First-principles data

Compound	Space group	System	Method	Result	expt.
monoclinic Na2In2SiS6	Cc	-	PBE	unit cell dimension a 12.128 Å; lattice parameter b 8.020 Å; c-axis lattice parameter 12.462 Å; β 108.07 °	-
CV2	P-3m1	-	PBEsol	unit cell dimension a 2.860 Å; c-axis lattice parameter 4.478 Å; volumetric mass density 5.963 g cm⁻³; mean nearest-neighbor separation 2.004 Å; mean bond length at the V site for 3-fold coordination 2.004 Å	a = 2.9, c = 4.587 Å (Mo2C type), density = 5.75 g/cm³ (Mo2C type, x-ray)
cubic MnFe2Ge	F-43m	-	PBEsol	unit cell dimension a 5.621 Å; volumetric mass density 8.949 g cm⁻³; mean nearest-neighbor separation 2.434 Å; min. internuclear distance 2.434 Å	-
rhombohedral Ag3SbSe3Te	R3m	-	HSE06	unit cell dimension a 9.662 Å; c-axis lattice parameter 11.30 Å; volumetric mass density 4.417 g cm⁻³; mean nearest-neighbor separation 2.624 Å; mean bond length at the Sb site for 10-fold coordination 3.036 Å	-
Th3P4-type Nd3Te4	-	-	SCAN	unit cell dimension a 9.524 Å	a = 9.43 Å (diffraction)
monoclinic MgCd2Se3	Cm	-	r2SCAN	unit cell dimension a 22.30 Å; lattice parameter b 4.297 Å; c-axis lattice parameter 7.429 Å	-
Cu2MoSe4	-	two-dimensional crystal	r2SCAN	unit cell dimension a 5.544 Å; thickness between the outermost atoms 2.799 Å	-
tetragonal Sn6Si3C	I-4m2	-	r2SCAN	unit cell dimension a 4.126 Å; c-axis lattice parameter 30.69 Å; volumetric mass density 5.138 g cm⁻³; mean nearest-neighbor separation 2.497 Å; minimum distance from Si to its nearest neighbors 2.427 Å; largest Si–ligand distance in the first coordination shell 2.582 Å	-